First-principles data

DFT (LDA) run on 2H-Te2W (remark: doubtful: it includes the strain energy of another functional's geometry) finished: E_f = -0.10 eV per atom [experiment: Te2W (Pmn21): formation enthalpy = -38 kJ/mol, or -0.131 eV/atom (single crystal, 298.15 K, fluorine combustion calorimetry)]
r2SCAN+rVV10 run on IrMoO5 [Cc, #9] finished: E_f = -1.57 eV per atom
r2SCAN+rVV10 run on F7HgSb [Pnma, #62] finished: E_f = -2.22 eV per atom
r2SCAN+rVV10 run on Ag2Br8IrPb [P2/m, #10] finished: E_f = -0.52 eV per atom
r2SCAN+rVV10 run on Cl5Pu2 [C2/c, #15] finished: E_f = -2.50 eV per atom
r2SCAN+D4 run on Ge11S14 [Amm2, #38] finished: E_f = -0.31 eV per atom
DFT (r2SCAN) run on C5Nb5Zr [C2/m, #12] finished: E_f = -0.71 eV per atom
DFT (r2SCAN) run on NNb3O7Sr [Cm, #8] finished: E_f = -2.74 eV per atom
DFT (r2SCAN) run on BaBeFO4P [Cc, #9] finished: E_f = -3.18 eV per atom
rVV10 run on TaWSe2Te2 [P3m1] finished: E_f = -0.32 eV per atom
SevenNet-l3i5 (machine-learned potential) run on GaInZr6 [Pm-3, #200] finished: E_f = -0.26 eV per atom
MS0 run on AlGaSSe [P3m1, #156] (remark: doubtful: it includes the strain energy of another functional's geometry) finished: E_f = -0.81 eV per atom
OFR2 run on Cs4PtO4 [C2/m] (remark: doubtful: it includes the strain energy of another functional's geometry) finished: E_f = -1.15 eV per atom
r2SCAN+U run on BaO6Si2V [I4/m, #87] finished: E_f = -2.98 eV per atom
DFT (r2SCAN) run on Au3Cd5 [I4/mcm] finished: E_f = -0.21 eV per atom
DFT (LDA) run on Ca2GaLaN [P4/mmm, #123] (remark: doubtful: it includes the strain energy of another functional's geometry) finished: E_f = -0.85 eV per atom
r2SCAN+U run on Ba2Cu2F12Ni [P-1, #2] finished: E_f = -2.75 eV per atom
BEEF-vdW run on AgGa2LiSe4 [I-42m, #121] finished: E_f = -0.67 eV per atom
BLYP run on F5Nb [C2/m, #12] (remark: it relaxed far from the starting structure) finished: E_f = -3.24 eV per atom [experiment: formation enthalpy = -1814 kJ/mol (at 298 K, by fluorine combustion calorimetry)]
PET-MAD-S 1.6+D3(BJ) (machine-learned potential) run on Br4CaK2 [I4/mmm, #139] finished: E_f = -2.27 eV per atom
r2SCAN+rVV10 run on Br6NpY [C2, #5] finished: E_f = -1.99 eV per atom
r2SCAN+U+rVV10 run on Br8FeK3Rb3 [C2/m, #12] finished: E_f = -1.73 eV per atom
DFT (r2SCAN) run on BLa12Ru36Si23 [P-6m2, #187] finished: E_f = -0.68 eV per atom
DFT (r2SCAN) run on Fe3NiP2 [Pmc21] finished: E_f = -0.36 eV per atom